Simulation summary

crystal, symmetry, case, experiment, method, remark, result
Mn2Am3Sb3O14, R-3m, -, -, r²SCAN+U, -, Mn 3d PDOS per atom integrated over occupied states 5.1; normalized first moment of the occupied Mn 3d projected density of states about the VBM -3.48 eV; Am 6d PDOS per atom integrated over occupied states 1.1; normalized first moment of the occupied Am 6d projected density of states about the VBM -4.92 eV; Am 5f PDOS per atom integrated over occupied states 6.2; normalized first moment of the occupied Am 5f projected density of states about the VBM -0.89 eV
U4Re7Si6, Im-3m, -, -, r²SCAN, -, J_s 0.099 T; spin polarization P at the Fermi energy 40 %
Fe14CoNi, I4/mmm, +1% biaxial strain in the (001) plane, -, MEAM (force field), -, cell volume per atom 11.8 A^3/atom
CdGa4As4Se, R3m, -, -, DD-RSH-CAM with spin-orbit coupling, -, calculated bandgap energy 1.28 eV
Be3N2, Pn-3m, -, Be3N2 (Ia-3): density = 2.7 g/cm³ (298 K), r²SCAN, -, density 2.75 g/cm³; E_coh 5.11 eV per atom
ScZr6In, P4/mmm, -, -, r²SCAN, -, modulus of the indium nuclear quadrupole coupling e²Qq/h 68.6 MHz; highest pure quadrupole resonance frequency of indium 11.4 MHz
NaLi3Np2Se6, C2/m, -, -, r²SCAN, -, magnitude of m_s(Np) with SOC 2.82 Bohr magnetons
ThCdNAs, R-3m, +0.75% uniaxial deformation along [11-20], -, HSE, -, lowest Γ-point phonon frequency excluding acoustic modes (imaginary reported as negative) 63.79 1/cm
Fm-3m Au(111) on Fm-3m CaO(100), -, -, -, r²SCAN+rVV10, this method failed a lab check: work of separation, interface separation energy 0.786 J/m2
Sm2RhCu, P21/m, -, -, r²SCAN, -, heat of formation -0.55 eV per atom
"cubic InTe(100)/cubic PrMg2(111) stack, fit 3", -, -, -, r²SCAN+rVV10, -, interface separation energy 1.86 J/m2; shortest interatomic distance across the interface 2.81 Å; contact potential across the interface 1.24 eV
CsNa4Ba, F-43m, -, -, r²SCAN, -, heat of formation 0.03 eV per atom
PdAgO2, Pmmm, +2% biaxial (001) strain at constant perpendicular cell length, -, GGA-PBEsol, -, lowest Γ-point phonon frequency excluding acoustic modes (imaginary reported as negative) 116.1 1/cm
K4AgPu3S8, C2/m, -, -, r²SCAN+rVV10, -, magnetic moment at the Ag site -0.05 Bohr magnetons
RhGeSb, P21/c, -, -, r²SCAN, -, Sb-site V_zz -10.8 ×10²¹ V/m²; EFG asymmetry parameter η at the Sb site 0.62; modulus of the antimony nuclear quadrupole coupling e²Qq/h 142 MHz; highest pure quadrupole resonance frequency of antimony 40.1 MHz
hexagonal CdSe(10-10)/tetragonal Y2Ge2O7(100) stack, -, -, -, r²SCAN+rVV10, -, interface separation energy 1.04 J/m2; shortest interatomic distance across the interface 2.18 Å; dipole potential step across the interface -0.0329 eV
AgBiO(AsO4), C2/c, -, -, r²SCAN, -, worst-axis ρ_0λ 604 ×10⁻¹⁶ Ω m²
half-Heusler magnesium silver antimonide, -, n-type carriers, -, HSE06+SOC, -, largest ratio of power factor to scattering time at 300 K 0.64 ×10¹⁰ W/(m K² s); largest ratio of power factor to scattering time at 600 K 2.6 ×10¹⁰ W/(m K² s); largest ratio of power factor to scattering time at 900 K 5.7 ×10¹⁰ W/(m K² s)
WReS3Te, P3m1, sheared by +3.38% between the [0001] and [1-100] axes, -, optB86b-vdW, -, density of states within about 0.2 eV of the Fermi energy 0.360 states/eV per atom; E_strain 0.904 meV per atom; τ_shear 0.414 GPa
Nb2FePd, P4/mmm, -, -, r²SCAN, -, Pd-site V_zz -1.15 ×10²¹ V/m²; EFG asymmetry parameter η at the Pd site 0.00; modulus of the palladium nuclear quadrupole coupling e²Qq/h 18.4 MHz; highest pure quadrupole resonance frequency of palladium 5.51 MHz
PtS, P42/mmc, -, -, optB86b-vdW, -, lowest Γ-point phonon frequency excluding acoustic modes (imaginary reported as negative) 103.6 1/cm
C14H12N2O4, P-1, -, "volume = 9.71 Å³/atom (173 K, diffraction)", rVV10, -, cell volume per atom 9.2 A^3/atom
Ba5Sb2O9(O2), C2/c, -, -, r²SCAN, -, cell volume per atom 16.3 A^3/atom
Hf7B4C4, Immm, -, -, r²SCAN, -, density of states at the Fermi level with spin-orbit coupling 0.16 per eV per atom; cohesive energy per atom with spin-orbit coupling (SOC) 7.49 eV per atom
Sc2Nb4Al3C3, C2/c, -, -, r²SCAN, -, K_0 148 GPa
Ni9Ge2S2, I-4m2, -, -, r²SCAN, -, hyperbolic window width 0.00 eV; interband ε_2 averaged over 800–2500 nm 50
CaYbH2Cl2, P4mm, at a temperature of 300 K, -, r²SCAN, -, median velocity of phonons carrying heat along the best-conducting direction 1.6 km s⁻¹; median relaxation time τ of the heat carriers in the direction of maximum thermal conductivity 6.4 ps
Pd2IrSe2, Ibam, -, -, r²SCAN, -, ε_1 at 633 nm 2.5; imaginary part of the dielectric function at 633 nm 20
Fe2Se3S, Pm, -, -, r²SCAN, -, elastic stiffness constant C11 259 GPa; elastic stiffness constant C12 85.3 GPa; elastic stiffness constant C13 41.7 GPa; elastic stiffness constant C22 258 GPa; elastic stiffness constant C23 39.2 GPa; elastic stiffness constant C33 329 GPa
CrRh2, I4/mmm, -, -, r²SCAN, -, absorptive part of the interband relative permittivity at 0.5 eV 139; absorptive part of the interband relative permittivity at 0.75 eV 89; absorptive part of the interband relative permittivity at 1 eV 70; absorptive part of the interband relative permittivity at 1.25 eV 62; absorptive part of the interband relative permittivity at 1.5 eV 47; absorptive part of the interband relative permittivity at 2 eV 37
LuMnNO, P4/mmm, -, -, HSE, not the ground state, lowest Γ-point phonon frequency excluding acoustic modes (imaginary reported as negative) 98.96 1/cm
Sr3Au4Sn4, Immm, -, -, r²SCAN, -, reflectivity (450 nm) 43 %; reflectivity (550 nm) 48 %; reflectivity (633 nm) 59 %; reflectivity (650 nm) 60 %